Calculated properties

DFT-r2SCAN gives CaGeO8P2 (C2/c, no. 15) a cell volume per atom of 12 Å^3/atom. In experiments on it, the volume is 11.48 Å³/atom (293 K, diffraction).